DFT results

Compound	Space group	Case	observed	Functional	Remark	Result
RuIrCuAg	P4mm	-	-	DFT (r2SCAN)	-	bulk modulus 200 GPa
La4Bi2S9	Pnma	-	-	r2SCAN+rVV10	without LO-TO splitting	highest zone-center phonon frequency 324 cm⁻¹
FeCoNi2	I-4	-	-	DFT (r2SCAN)	-	net magnetic moment 1.53 μB per atom
Ag2WO4	P31m	-	-	at 0 K, r2SCAN	-	largest clamped Pockels coefficient r 78.05 pm/V; clamped n³r in the best direction 1281.0 pm/V; largest clamped n³r over the permittivity along the field 11.25 pm/V
Hf2CoCu	Fm-3m	-	-	DFT (r2SCAN)	-	largest atomic moment 1.50 μB; magnetisation 0.08 T; size of the spin polarisation at Fermi level 14 %; lead of parallel spins over the best other order 61 meV per magnetic atom
TaRhCo2	P4/mmm	-	-	MACE-MPA-0 (machine-learned potential)	-	lowest optical phonon at the zone centre (negative if imaginary) 111.8 cm⁻¹
Bi3SbS2Te4	Cm	sheet, 2 layers	-	r2SCAN+D3(BJ)	-	cleavage energy 0.34 J/m²
PtAu2Cl4	C2/m	-	-	r2SCAN+rVV10	-	formation energy -0.41 eV per atom
Tl6Si2O7	R-3	-	-	DFT (r2SCAN)	-	mean electron effective mass 0.67 electron masses
MgSn3O4	I4mm	-	-	DFT (LDA)	-	calculated smallest direct gap 1.948 eV
AgAl3	P-6m2	-	-	DFT-PBEsol	-	volume 16.3 Å³ per atom
CeOsPN	P4/nmm	-	-	DFT (r2SCAN)	the magnetic order is undecided	largest atomic moment 0.68 μB; magnetisation 0.00 T; size of the spin polarisation at Fermi level 0.0 %; lead of parallel spins over the best other order -1 meV per magnetic atom
LaNb3Mo(001) surface	P4/nmm	-	-	DFT-PBE	-	work function 2.70 eV
CaTlScN2	R3m	-	-	HSEsol	-	calculated band gap 2.61 eV
K3Rh5Te10	Cm	-	-	DFT (r2SCAN)	-	net magnetic moment 0.00 μB per atom
RbSn2F3	P-3m1	-	-	r2SCAN+rVV10	-	density 5.19 g/cm³; energy above competing phases 274 meV/atom; cohesive energy 3.75 eV/atom; states at Fermi level 0.14 per eV per atom
NaV2O4	C2/m	element: Na	-	r2SCAN+U	-	mean binding energy of the Na 2.98 eV per atom; mean voltage for removing all the Na 2.98 V; swelling with the Na, against the emptied crystal 22.6 %; energy above rivals with all the Na removed 160 meV per atom
rock-salt CaO	Fm-3m	+1.2% biaxial strain in the (001) plane	unstrained CaO (Fm-3m): volume = 13.94 Å³/atom (298 K, diffraction)	DFT-PBEsol	-	volume 13.9 Å³ per atom
elpasolite-type K2NaGaF6	Fm-3m	-	-	r2SCAN, of the electrons alone, at long wavelengths	-	birefringence 0.000; refractive index 1.420
NaMg2Se2Cl	Cmc21	-	-	DFT (r2SCAN)	-	hydrostatic piezoelectric coefficient 2.2 pC/N; least principal strain coefficient in a field along the polar axis -8.8 pC/N; largest piezoelectric shear coefficient 24.6 pC/N; largest coupling of a shear thickness vibration 12.4 %
Co9Ni7H4	R3m	double counting: fixed, kelvin: 600	-	PBEsol+DMFT at 600 K with a fixed double counting, paramagnetic	-	paramagnet's gap by DMFT 0.0 eV; largest instantaneous local moment along one axis by DMFT 1.66 μB
AuBr	P42/ncm	-	-	DD-r2SCANH with spin-orbit coupling	-	excess of the least direct gap over the band gap by DD-r2SCANH 0.00 eV
L21 Co2TiAl	-	-	ordered moment = 0.35 μB (for Co), saturation moment per atom = 0.185 μB	DFT (r2SCAN)	-	largest atomic moment 1.11 μB; magnetisation 0.00 T; size of the spin polarisation at Fermi level 0.0 %; lead of parallel spins over the best other order -23 meV per magnetic atom
Sr2MgTeO6	I4/m	-	-	hybrid DFT (HSE06)	-	formation energy -2.36 eV per atom
CaPd2Al3	P6/mmm	-	-	DFT (r2SCAN)	-	net magnetic moment 0.00 μB per atom
Ta3Os2Si3	Cmcm	-	-	DFT (r2SCAN)	-	volume 15.1 Å³ per atom
ordered Sc0.5In0.5N	R3m	+0.75% uniaxial deformation along [11-20]	-	PET-OMat-S (machine-learned potential)	-	energy relative to the unstrained cell 0.396 meV/atom; uniaxial stress, positive in tension 1.081 GPa
Si	Pmmn	-	Si (Fd-3m): cohesive energy = 4.55 eV per atom (standard atomisation enthalpy); Si (cubic, Fd-3m): density = 2.328 g/cm³ (300 K)	DFT (r2SCAN)	-	density 2.21 g/cm³; energy above competing phases 69 meV/atom; cohesive energy 4.60 eV/atom
KMn2O4	C2/m	-	-	DFT-PBE	-	formation energy -1.73 eV per atom
KNa2Bi	Fm-3m	-	-	hybrid DFT (HSE06)	-	calculated band gap 0.46 eV
MgS2	R-3m	(11-20) surface, 7.9 Å film	-	DFT (r2SCAN)	-	surface ionization energy 5.44 eV
LuAuSe2	Pnnm	-	-	DFT-PBE	-	formation energy -1.07 eV per atom